Computed values

Zn2InAs2 (#139) by HSEsol+SOC -> volume 20.7 Å3/atom
hexagonal iron germanide by r2SCAN -> volume 14.8 Å3/atom; vs observed: FeGe (P213): volume = 12.89 Å³/atom (diffraction)
RbF5 (#141) by r2SCAN -> volume 16.1 Å3/atom
barium zinc fluoride (BaZnF4) (#36) by rVV10 -> volume 15.2 Å3/atom; vs observed: volume = 14.83 Å³/atom (150 K, diffraction)
TaW7 (#139) by HISS+SOC -> volume 16.0 Å3/atom
Cu2Ga2SSe3 (#5) by SevenNet-0 (machine-learned potential) -> volume 21.7 Å3/atom
Al5N4P (#44) by PBEsol -> volume 11.9 Å3/atom
ScIn2AlN4 (#160), +1% equibiaxial strain in (0001) by PBEsol -> volume 11.3 Å3/atom